Fr2MnTeO6 [P-6m2] by r²SCAN+U → density 6.16 g/cm³, energy above competing phases 39 meV/atom
CaMg2Sb2 [P-3m1] by GW (G₀W₀@PBE) → calculated band gap 1.4 eV
Ni$_{3}$Zn [P6$_{3}$/mmc] by r2SCAN meta-GGA → largest atomic moment 0.56 μB, magnetisation 0.40 T, size of the spin polarisation at Fermi level 61 %, lead of parallel spins over the best other order 24 meV per magnetic atom
CaGe$_{3}$Sb$_{3}$Te [P4/mmm] by r2SCAN meta-GGA → share of sunlight that a flat surface absorbs 22 %, plasmonic quality −ε1/ε2 at 532 nm 0.72, reflectance at 532 nm 77 %, transmittance of daylight through a film 10 nm thick 24 %, contrast of the reflectance between polarisations at 532 nm 22 points
ThC [Fm-3m] by PET-OMat → rise of pressure for each kelvin at fixed volume and 300 K by a learned potential 3.80 MPa/K
Rb$_{2}$TlAlF$_{6}$ [F-43m] by DD-r²SCANH with spin-orbit coupling → excess of the least direct gap over the band gap by DD-r2SCANH 0.00 eV
BaMn(TeO3)2 [R-3] by r²SCAN+U → net moment 0.0 μB per atom
NaNCO [R3m] by GW (G₀W₀@PBE) → calculated smallest direct gap 7.904 eV
Cs2KYbF6 [Fm-3m] by r2SCAN meta-GGA → largest atomic moment 0.96 μB, magnetisation 0.06 T, lead of parallel spins over the best other order 0.0 meV per magnetic atom
rock-salt barium sulfide [Fm-3m], +2.4% (001) biaxial strain by PBE+D3(BJ) → lowest optical phonon at the zone centre (negative if imaginary) 122.5 cm⁻¹
SrPd$_{2}$BiP [I4mm], (110) slab, 6.6 Å thick layer by optB88-vdW (remark: doubtful: it includes the strain energy of another functional's geometry) → surface energy 0.7 J/m²
Cd(NH3)I [C2/m] by HSE06+D3 → volume 20 Å³ per atom
pyrite-type PtBi2 [Pa-3] by DFT (PBEsol) → volume 25 Å³ per atom [observed: volume = 25.09 Å³/atom (diffraction)]
Pb2HgBr6 [C2/m] by optB86b-vdW → exfoliation energy 14.7 meV/Å²
Na$_{3}$BN$_{2}$ [P4$_{2}$/mnm] by HSE06 hybrid DFT → calculated band gap 2.6 eV
KNa$_{2}$Au$_{3}$Te$_{3}$ [R-3c] by r2SCAN meta-GGA → density 6.50 g/cm³, energy above competing phases 29 meV/atom, cohesive energy 2.87 eV/atom